We ran r2SCAN + SOC on YCrF6 (C2/m, No. 12) and found that its magnetocrystalline anisotropy energy per unit volume is 0.072 MJ/m³, its E_MCA is 0.046 meV per magnetic atom and its spin magnetisation is 0.34 T. We ran r2SCAN on RhPtCuIn (F-43m, No. 216) and found that its shear modulus G is 57.0 GPa, its Young's modulus E is 155 GPa, its ν is 0.36, its mass density is 13.2 g/cm^3, its bulk modulus under hydrostatic loading is 189 GPa and its universal anisotropy index A^U is 2.2. We ran PBEsol+DMFT on PdPt5 (C2/m, No. 12) (at p = 7.5 GPa) and found that its highest long-lived on-site d-electron moment in the paramagnetic (PM) phase is 0.081 Bohr magnetons, its largest equal-time local magnetic moment of any d shell is 0.748 Bohr magnetons and its quasiparticle mass enhancement is 1.020. When Y3SbAs2 (Immm, No. 71) is calculated with r2SCAN+rVV10, the colour parameter L* is 67, the a* (CIELAB colour) is 0.00, the color parameter b* is 0.00 and the C* value in CIELAB color space is 0.00. When (CS2)(S12) (R-3m, No. 166) is calculated with r2SCAN+rVV10, the hole effective mass in the ab plane is 2.8 m0 and the hole effective mass along the c axis is 3.6 m0. We ran r2SCAN on Y5Cu2Ag (I4/mcm) and found that its resistivity–mean free path product along the worst axis is 29.0 ×10⁻¹⁶ Ω m² and its current spin polarisation P is -22 %. We ran HSE06 on the W_Hf-Y_Zr associate in HfZrO4 (Pc, No. 7) (atomically ordered alloy) and found that its binding energy (E_F at midgap, > 0 is attractive) is 0.50 eV and its binding energy (neutral pair from neutral constituents, > 0 is attractive) is 3.22 eV. When HfCoRhPt (Pmmm) is calculated with r2SCAN, the ΔH_f is -0.8 eV atom⁻¹. When Y4P3Te (P63/mmc) is calculated with r2SCAN, the interband part of Im ε(ω) at a photon energy of 0.5 eV is 2.4, the interband part of Im ε(ω) at a photon energy of 0.75 eV is 32, the interband part of Im ε(ω) at a photon energy of 1 eV is 15, the interband part of Im ε(ω) at a photon energy of 1.25 eV is 3.8, the interband part of Im ε(ω) at a photon energy of 1.5 eV is 1.1 and the interband part of Im ε(ω) at a photon energy of 2 eV is 5.5. When MgCoAs2O7 (P21/c, No. 14) is calculated with r2SCAN+U, the electron effective mass m_e* at 8° from the (001) normal is 0.41 m0, the effective electron mass at 8° to the a direction is 0.44 m0 and the electron effective mass along [010] is 0.53 m0. We ran HSE06 on Cs3CePu2Se6 (C2/m, No. 12) and found that its calculated E_g (direct) is 2.32 eV. We ran revPBE+D3 on MnIrSn (F-43m) and found that its a is 6.072 Å. Experimentally, it has a = 6.182 Å (diffraction). We ran r2SCAN+rVV10 on SnGeSe2 (Pmn21, No. 31) and found that its Sn 5s orbital occupancy per atom is 1.8, its centre of gravity of the occupied Sn 5s states with respect to the top of the valence band is -5.87 eV, its Sn 5p orbital occupancy per atom is 1.9, its Ge 4s orbital occupancy per atom is 1.8, its centre of gravity of the occupied Ge 4s states with respect to the top of the valence band is -7.30 eV and its Ge 4p orbital occupancy per atom is 2.0. When BaCaF4 (Cmc21, No. 36) is calculated with r2SCAN, the electronic dielectric constant is 2.20. We ran r2SCAN+U+rVV10 on KSrMnCl5 (C2/c, No. 15) and found that its volume is 31 Å³ per atom. We ran r2SCAN on amorphous W70B17Si13 (remark: a learned potential made the glass; this method failed its lab check) and found that its κ_e + κ_ph at room temperature is 4.91 W/mK, its electronic part of the thermal conductivity (κ_el) at room temperature is 4.39 W/mK and its κ_L(300 K) is 0.52 W/mK. We ran r2SCAN on LaSc2S3 (P-3m1) and found that its La 5d PDOS at E_F (states/eV/La atom) is 0.73, its La 4f PDOS at E_F (states/eV/La atom) is 0.20, its Sc 3d PDOS at E_F (states/eV/Sc atom) is 0.97 and its S 3p PDOS at E_F (states/eV/S atom) is 0.064. When KCoIrCl6 (C2) is calculated with r2SCAN+U+rVV10 shifted to the HSE06 gap, the lowest photon energy with direct absorption coefficient α_dir ≥ 1 μm⁻¹ is 3.58 eV, the calculated energy difference ΔE (absorption onset minus band gap) is 0.09 eV, the lowest photon energy with direct absorption coefficient α_dir ≥ 10 μm⁻¹ is 4.05 eV, the optical absorption coefficient for vertical transitions at a wavelength of 589 nm is 0.00 per μm and the ideal solar cell efficiency η (thickness L = 0.5 μm, direct absorption) is 0.9 %. We ran r2SCAN on KPO2NH (R-3, No. 148) (at a temperature of 300 K) and found that its cubic anharmonic force as a percentage of the harmonic force at classical thermal displacements is 15. When Fe3Co4Si (P4/mmm) is calculated with PET-OMat-S (machine-learned potential), the volume is 11 Å³ per atom. When a (11-5) slab of KLiZnO2 (C2/m, No. 12) is calculated with r2SCAN, the γ_surf is 0.6 J m-2. We ran r2SCAN+D3(BJ) on C4H6N2S2Sn (Pmmn, No. 59) and found that its ΔH_f is -0.1 eV atom⁻¹. When Sn4Si3C (P3m1, No. 156) ((0001) in-plane biaxial strain of +1.5%) is calculated with r2SCAN, the a is 4.139 Å, the c lattice constant is 13.47 Å, the mass density is 4.744 g/cm^3, the mean nearest-neighbour distance is 2.411 Å, the shortest center-to-vertex distance in the C coordination polyhedron is 2.219 Å and the longest C bond length in the first coordination shell is 2.463 Å. When Li2PtO3 (C2/m, No. 12) is calculated with B3LYP, the calculated smallest direct gap is 4.104 eV. Experimentally, it has a band gap of 2.3 eV (UV-visible reflectance). We ran r2SCAN on Y3RuAl3Sn2 (P-62m) and found that its avg. Bader charge (Y) is 1.60 e, its avg. Bader charge (Ru) is -3.30 e, its avg. Bader charge (Al) is 0.85 e and its avg. Bader charge (Sn) is -2.02 e. We ran HSE06 on PdRhIn2 (P4/mmm) and found that its N(E) within ~0.2 eV of E_F is 0.366 states/eV per atom and its ⟨v_F⟩ is 6.467 10⁵ m/s. We ran r2SCAN on Zr7ReO16 (P1, No. 1) and found that its total magnetic moment per atom is 0.0 μB per atom. When H_i in GaN is calculated with HSE06, the transition level ε(-/+) measured from the VBM is 2.81 eV and the transition level ε(-/+) measured down from the CBM is 0.39 eV. When K5CrO4F2 (Amm2, No. 38) is calculated with r2SCAN+U, the distance between the nearest chromium and oxygen atoms is 1.71 Å, the distance between the nearest potassium and fluorine atoms is 2.59 Å and the distance between the nearest potassium and oxygen atoms is 2.59 Å. When Sn_Pb in Pb2GeBr6 (P-31m, No. 162) (sublattice concentration 1/6) is calculated with DD-RSH-CAM, the calculated largest spacing between adjacent energy levels near the Fermi level is 3.537 eV and the calculated energy gap between occupied and unoccupied states is 3.537 eV. We ran r2SCAN on MgZrNi4 (F-43m, No. 216) and found that its volume is 13 Å³ per atom. When BiSe2 (C2/m, No. 12) ((001) in-plane biaxial strain of +1.5%) is calculated with HSEsol, the calculated smallest direct gap is 1.198 eV.